Computed values

| formula | space group | system | method | remark | result | measured |
|---|---|---|---|---|---|---|
| La2SiBC | P21/m | - | DFT (r2SCAN) | - | ρλ along the worst axis 43.4 ×10⁻¹⁶ Ω m² | - |
| NiPt$_9$Ga$_2$ | P4/mmm, no. 123 | - | DFT (r2SCAN) | - | total magnetic moment per atom 0.00 μB/atom | - |
| antifluorite Rb2S | Fm-3m | (110) surface, ending in Rb2S over Rb2S | r2SCAN+rVV10 | - | energy of occupied surface states above the valence band maximum 0.20 eV; mean of the two principal surface stresses (tension positive) 0.2 N/m | - |
| Rb3Sr2RuO6 | C2/m | - | DFT (r2SCAN) | - | electron effective mass along [100] 2.8 m_0 | - |
| CoSc$_7$Cl$_{12}$ | R$\bar{3}$, no. 148 | free holes | r2SCAN + spin-orbit coupling | The undoped crystal's own electrons and holes change the coefficient by 10 μV/K or more up to 10¹⁹ per cm³ at 300 K, up to 10²¹ at 600 K and up to 10²¹ at 900 K, and the second set's often at heavier doping and lower temperature too. Those values hang on the gap, and on giving electrons and holes the same relaxation time. r2SCAN usually makes a gap too narrow. HSE06 gives these bands a gap of 0.65 eV | max. power factor/τ (T = 300 K) 12 ×10¹⁰ W/(m K² s); max. power factor/τ (T = 600 K) 13 ×10¹⁰ W/(m K² s); max. power factor/τ (T = 900 K) 10 ×10¹⁰ W/(m K² s) | - |
| KTbS$_2$ | R$\bar{3}$m, no. 166 | fluorine on the sulfur site | r2SCAN+rVV10 with HSE06 band edges | 4f levels left out | (0/+1) CTL above the VBM 3.13 eV; (0/+1) CTL below the CBM 0.06 eV | - |
| La2O2(O2) | Immm | - | DFT (r2SCAN) | - | bulk modulus K 98 GPa | - |
| Cd$_3$In$_2$O$_6$ | R3m, no. 160 | lead on the indium site (5-fold site), 1 of 6 replaced | r2SCAN+rVV10 | - | theoretical gap between the highest occupied and lowest unoccupied levels 0.000 eV | - |
| NdSF(001) [P4/nmm] on a silicon carbide (100) [F$\bar{4}$3m] substrate | - | - | r2SCAN+rVV10 with HSE06 band edges | 4f levels left out | valence band lineup (film measured from the substrate) -0.17 eV; conduction band lineup (film measured from the substrate) -0.34 eV | - |
| SbNbO4 | I41/a | - | DFT (PBEsol) | - | volume per atom 12.5 Å³/atom | SbNbO4 (Pna21): volume 13.47 Å³/atom (diffraction) |
| LiSc$_2$BiO$_6$ | R3, no. 146 | under 8 GPa pressure | vdW-DF2 | - | theoretical bandgap 1.58 eV | - |
| ordered Cs$_{0.4}$Na$_{0.6}$H | C2/m, no. 12 | - | DFT (r2SCAN) | - | energy above the ground-state hull 32 meV/atom; E$_{coh}$ 1.87 eV/atom; crystallographic density D$_x$ 2.62 g/cc | - |
| ZnBe4Se5 | I-4 | - | hybrid DFT (HSE06) | - | theoretical bandgap 3.59 eV | - |
| HfNb2MoC4 | C2/m | (010) surface, 6.3 Å film | PET-MAD-S 1.6 (machine-learned potential) | - | surface energy per unit area 3.21 J/m2 | - |
| Hf$_4$VO$_8$ | Pmmn, no. 59 | double counting: following, bands: r2scan, kelvin: 600 | r2SCAN+DMFT at 600 K, paramagnetic | - | DMFT spectral gap in the paramagnetic state 0.0 eV; local magnetic moment at long times in dynamical mean-field theory 0.60 μ_B; DMFT instantaneous local magnetic moment 1.99 μ_B | - |
| copper(I) sulfide (101) [P4$_3$2$_1$2] covered by CuAl(001) [C2/m] | - | - | r2SCAN+rVV10 | - | smallest cross-interface atomic separation 2.29 Å; potential step due to the interface dipole -0.34 eV | - |
| Rb2LiNpS4 | P2/m | - | r2SCAN+rVV10 shifted to the HSE06 gap | - | long-wavelength index of refraction 2.35; clamped-ion dielectric permittivity ε(∞) 5.54; n(589 nm) 3.54; Δn (long-wavelength limit) 0.373; birefringence Δn at 589 nm 2.547; threshold energy for direct absorption of 1 per micrometer 1.85 eV | - |
| Dy(NO3)3 | P21/c | - | r2SCAN+rVV10 | - | electron effective mass along b 2.5 m_0; electron m* at 2° relative to the c axis 3.3 m_0; m$_e$* at 2° from the (100) plane normal 15 m_0 | - |
| rock-salt CsF | Fm$\bar{3}$m, no. 225 | - | hybrid DFT (HSE06) | - | clamped-ion dielectric permittivity ε(∞) 2.22; optical index n 1.49; birefringence magnitude 0.000; reflectance R (hν < E$_g$) 0.039; electronic contribution to the polarizability 3.75 Å³ per formula unit | electronic permittivity 2.16, refractive index 1.477 (cubic, single crystal, at 589 nm, 298 K) |
| TiNb$_3$Sn$_2$C$_2$ | P3m1, no. 156 | interstitial sulfur | DFT (r2SCAN) | - | binding energy for single-S insertion -2.60 eV; relaxation volume Ω$_{rel}$ of an interstitial sulfur atom 24.3 Å^3; net cell magnetic moment change ΔM for one added S atom 0.00 μ_B | - |
| Ca$_3$Y$_5$ | P4/mmm, no. 123 | - | DFT (r2SCAN) | - | formation energy 0.04 eV/atom | - |
| Sr$_2$CoSi$_2$O$_7$ | P$\bar{4}$2$_1$m, no. 113 | face: (1 0 1), u: Co 4 | r2SCAN+U with 4 eV on Co | - | OER overpotential 0.95 V; reaction Gibbs energy ΔG of the OH-to-O step 2.18 eV; OH* binding free energy ΔG_OH 1.17 eV | - |
| Ta2RhC | R-3m | - | DFT (r2SCAN) | - | electronic density of states N(E$_F$) with SO coupling 0.42 per eV per atom; cohesion energy calculated with SO coupling 7.55 eV/atom | - |
| cristobalite-type GeO$_2$ | P4$_1$2$_1$2, no. 92 | absolute temperature 600 K | DFT (r2SCAN) | - | median mean free path (MFP) of heat-conducting phonons 4.8 nm; median velocity of the phonons responsible for heat conduction 2.8 km s⁻¹; median τ of heat-carrying phonons 1.9 ps | - |
| SeS2 | C2 | - | r2SCAN+rVV10 shifted to the HSE06 gap | - | long-wavelength index of refraction 2.56; clamped-ion dielectric permittivity ε(∞) 6.57; n(589 nm) 2.80; Δn (long-wavelength limit) 0.708; birefringence Δn at 589 nm 0.866; threshold energy for direct absorption of 1 per micrometer 2.70 eV | - |
| V$_6$Mo$_5$Pt | Immm, no. 71 | - | DFT (r2SCAN) | - | real part of the dielectric constant at a wavelength of 633 nm -5.8; optical dielectric constant (imaginary part, 633 nm) 30 | - |
| ZrRh$_3$B | Pm$\bar{3}$m, no. 221 | zirconium 3d core state, reference: zirconium, in space group 194 | DFT (r2SCAN) | - | core-electron binding energy (CEBE) measured from the Fermi level 181.06 eV; BE shift 2.26 eV; initial-state contribution to the core-level shift 1.60 eV; screening contribution to ΔE$_B$ 0.67 eV | - |
| calcium peroxide (001) [I4/mmm] covered by tellurium dioxide (101) [P4$_1$2$_1$2] | - | - | r2SCAN+rVV10 | - | ideal work of separation 0.650 J/m2; smallest cross-interface atomic separation 2.23 Å; potential step due to the interface dipole -0.175 eV | - |
| MgPb$_3$S$_2$Se$_2$ | R3m, no. 160 | - | DFT (r2SCAN) | - | volume per atom 25.7 Å³/atom | - |
| amorphous As37Ge32Te31 | - | - | r2SCAN+rVV10 | a learned potential made the glass | dens. 5.181 g/cc; E 29.450 GPa; mean coordination number 3.027; average bond length 2.565 Å; ΔE$_{form}$ 0.085 eV/atom | - |
| V8Ta | I4/mmm | -0.75% biaxial strain in the (001) plane | DFT (PBEsol) | - | theoretical bandgap 0.00 eV | - |
| TaMnRuIr | F-43m | - | DFT (r2SCAN) | - | orbital-resolved DOS at E$_F$ for Ta 5d (eV⁻¹ per Ta atom) 0.13; orbital-resolved DOS at E$_F$ for Mn 3d (eV⁻¹ per Mn atom) 0.086; orbital-resolved DOS at E$_F$ for Ru 4d (eV⁻¹ per Ru atom) 0.072; orbital-resolved DOS at E$_F$ for Ir 5d (eV⁻¹ per Ir atom) 0.049 | - |